Simulation summary

- Hf₃S in I-4, no. 82: r2SCAN+rVV10 cell volume per atom 19 Å³ per atom
- TlF in I4₁/amd, no. 141: rev-vdW-DF2 cell volume per atom 23 Å³ per atom [experiment: TlF (Pma2): volume = 20.52 Å³/atom (diffraction)]
- Ag₃Sn in Pm-3m, no. 221: WC mean Fermi velocity ⟨vF⟩ 11.72 10⁵ m/s
- Na₂Ag₂O₃ in C2/m, no. 12: DFT-r2SCAN crystallographic density Dx 4.90 g/cm3, E_coh per atom 3.13 eV/atom, total density of states (TDOS) at EF 0.13 per eV per atom